Computed values

compound	space group	system	functional	remark	top optical phonon [cm-1]	measured
Li2SbTl	Fm-3m	-	DFT (r2SCAN)	without LO-TO splitting	224	-
Ta2NbN3	P-6m2	-	DFT (PBEsol)	without LO-TO splitting	629	-
AlCTiW	P63mc	-	DFT (r2SCAN)	without LO-TO splitting	685	-
BiTbTe3	R3m	-	r2SCAN+rVV10	without LO-TO splitting	154	-
MgSb2	I4/mcm	-	DFT (r2SCAN)	without LO-TO splitting	256	-
CoGeSi	F-43m	-	DFT (PBEsol)	without LO-TO splitting	298	-
S4SiSn	F-43m	-	MACE-MPA-0 (machine-learned potential)	without LO-TO splitting	392	-
AlB2-type vanadium diboride	P6/mmm	under 15 GPa pressure	DFT (PBE)	without LO-TO splitting	978	-
Al5NbTaTi	P4/mmm	-	PET-MAD-S 1.6 (machine-learned potential)	without LO-TO splitting	318	-
rock-salt barium monosulfide	-	ε_biax = +2.4% in the (001) plane	PBE+D3(BJ)	without LO-TO splitting	165	unstrained BaS (Fm-3m): highest zone-centre phonon = 150 cm⁻¹ (infrared reflection TO mode)
α-hafnium metal	-	-	PET-OMat-S (machine-learned potential)	without LO-TO splitting	97	-
GeN8Si5	R-3m	ε_biax = +0.75% in the (0001) plane	DFT (PBEsol)	without LO-TO splitting	909	-